First-principles data

| Crystal | Symmetry | Theory | Remark | Result | lab value |
|---|---|---|---|---|---|
| K7NaSe4 | P-43m | PBEsol | - | mean electronic relative permittivity 3.444; mean linear thermal expansion coefficient at 300 K 28.73 10⁻⁶/K; mean Grüneisen parameter at 300 K 1.373; heat capacity at constant pressure at 300 K 302.9 J/(mol K); entropy at 298.15 K 527.2 J/(mol K); long-wavelength refractive index (mean over directions) 1.856 | - |
| Fe5Ti6Ge | Immm, no. 71 | r2SCAN | - | energy above hull 48 meV/atom; cohesive energy 4.90 eV/atom; states at Fermi level 0.46 per eV per atom; unenhanced Sommerfeld coefficient 13.0 mJ/(mol K²); density 6.35 g/cm³ | - |
| Ni2Co3 | P-3m1, no. 164 | PBEsol+DMFT | - | electronic heat capacity coefficient γ 65.35 mJ/(mol K²) | - |
| L12 Pt3Co | - | r2SCAN | - | volume at 300 K 14.63 Å³/atom; density at 300 K 18.27 g/cm³; static bulk modulus 242 GPa; bulk modulus at 0 K 239 GPa; bulk modulus at 300 K 232 GPa; heat capacity at constant pressure at 300 K 100.4 J/(mol K) | volume = 14.06 Å³/atom (diffraction) |
| Ti4N | Cmmm, no. 65 | PBEsol+DMFT | - | electronic heat capacity coefficient γ 8.740 mJ/(mol K²) | - |
| Sr2AuZn3 | Fmmm | r2SCAN | - | energy above hull 14 meV/atom; cohesive energy 2.33 eV/atom; states at Fermi level 0.59 per eV per atom; unenhanced Sommerfeld coefficient 8.40 mJ/(mol K²); density 6.28 g/cm³; formation energy with spin-orbit coupling -0.434 eV/atom | - |
| rock-salt titanium carbide (TiC) | Fm-3m, no. 225 | r²SCAN, quasi-harmonic to first order, at constant pressure, with the electrons' part, if any | - | heat capacity at constant pressure at 300 K by r2SCAN 34.6 J/(mol K) | heat capacity = 8.04 cal/(mol K) (293 K) |
| CuAl with 3/10 substitution of Cu atoms by Pd and 2/10 substitution of Al atoms by Sb | - | r2SCAN | it fails the test of stability | volume change on forming from the elements -3.87 %; heat of formation -0.3084 eV/atom; energy above competing phases 0.1390 eV/atom | - |
| PtRhLa | P-6m2, no. 187 | r2SCAN | - | energy above hull 62 meV/atom; cohesive energy 5.93 eV/atom; states at Fermi level 0.16 per eV per atom; unenhanced Sommerfeld coefficient 1.11 mJ/(mol K²); density 10.85 g/cm³; formation energy with spin-orbit coupling -0.896 eV/atom | - |
| Fe3Co5 | Imm2 | r2SCAN | - | energy above hull 36 meV/atom; cohesive energy 4.83 eV/atom; states at Fermi level 0.63 per eV per atom; unenhanced Sommerfeld coefficient 12.00 mJ/(mol K²); density 8.50 g/cm³ | - |
| Al5Au3Mg2 | Cmc21, no. 36 | r2SCAN | - | energy above hull 75 meV/atom; cohesive energy 3.55 eV/atom; states at Fermi level 0.25 per eV per atom; unenhanced Sommerfeld coefficient 5.9 mJ/(mol K²); density 7.20 g/cm³; formation energy with spin-orbit coupling -0.417 eV/atom | - |
| Sc2MnGa3 | Fmmm | r2SCAN | - | energy above hull 6 meV/atom; cohesive energy 3.86 eV/atom; states at Fermi level 0.46 per eV per atom; unenhanced Sommerfeld coefficient 6.48 mJ/(mol K²); density 5.59 g/cm³ | - |
| Co3Nb3C | Fd-3m, no. 227 | PBEsol+DMFT at 600 K with a fixed double counting | - | magnetic ions' share of the states at the poorer edge of the gap by DMFT, taken as 0 if there is no gap or a wide band sets it 0.00 %; electronic heat capacity coefficient by DMFT 24.01 mJ/(mol K²) | - |
| Cu3Zr2 | P4/nmm, no. 129 | r2SCAN | - | energy above hull 59 meV/atom; cohesive energy 4.74 eV/atom; states at Fermi level 0.34 per eV per atom; unenhanced Sommerfeld coefficient 3.95 mJ/(mol K²); density 7.69 g/cm³ | Cu3Zr2 (amorphous): Sommerfeld coefficient = 3.4 ×10⁻⁴ k_B/K per atom (specific heat) |
| Zn6Pd5Mn | Immm, no. 71 | r2SCAN | - | energy above hull 7 meV/atom; cohesive energy 3.22 eV/atom; states at Fermi level 0.26 per eV per atom; unenhanced Sommerfeld coefficient 7.3 mJ/(mol K²); density 9.65 g/cm³ | - |
| GdCoGe3 | I4mm | PBEsol+DMFT | - | electronic heat capacity coefficient γ 4.150 mJ/(mol K²) | - |